When SrZnO2 (strontium zinc oxide) (R-3m) (+2.4% biaxial strain in the (0001) plane, other dimensions held) is calculated with HSE06, the calculated E_gap is 3.72 eV. Experimentally, SrZnO2 (Pnma) has a band gap of 3.95 eV (nanostructure, optical absorption edge).

We ran PBEsol on La2AlTe (P4/mmm) (on the lattice of La2GaTe) and found that its calculated E_gap is 0.00 eV.

We ran N12 on K2GeCl6 (I4/m) and found that its calculated E_gap is 2.11 eV.

When CsRb3Na2P2 (P3m1) is calculated with GW (G0W0@PBE), the calculated E_gap is 0.83 eV.

When CaMg2Sb2 (P-3m1) (at 2 GPa) is calculated with WC, the calculated E_gap is 0.63 eV.

When TlBaCeBr6 (P-31c) is calculated with r²SCAN+U, the calculated E_gap is 2.14 eV.

We ran r²SCAN on Zr4CN3 (R-3m) and found that its calculated E_gap is 0.00 eV.

When BiSeI (Pnma) is calculated with PBEsol, the calculated E_gap is 1.41 eV. Experiment gives it a band gap of 1.32 eV (SbSI type).

We ran HSE06 on Ba2NiNbO6 (Fm-3m) and found that its calculated E_gap is 0.00 eV.

When CaHf2Zr3N6 (C2/m) is calculated with HSE06, the calculated E_gap is 0.00 eV.

We ran HSE06 on GeTe (germanium telluride) (Pnma) and found that its calculated E_gap is 0.54 eV. Measurements on GeTe (amorphous) find an optical gap of 0.7 eV (298 K, Tauc gap).

We ran HSE06 on anticotunnite lithium sulfide and found that its calculated E_gap is 4.94 eV.

We ran HSE06 on Cu2MgGeSe4 (I-42m) and found that its calculated E_gap is 1.22 eV.

We ran HSE06 on AgIrF6 (C2/m) and found that its calculated E_gap is 1.45 eV.

We ran GW (G0W0@r²SCAN) on InGaN2 (P-4m2) (start: r²SCAN) and found that its calculated E_gap is 1.10 eV. As measured, In0.5Ga0.5N (alloy, wurtzite, P63mc) has a band gap of 1.75 eV (film, 295 K, optical absorption).

When C11H16N4O2S (P-1) is calculated with r²SCAN+rVV10, the calculated E_gap is 3.30 eV.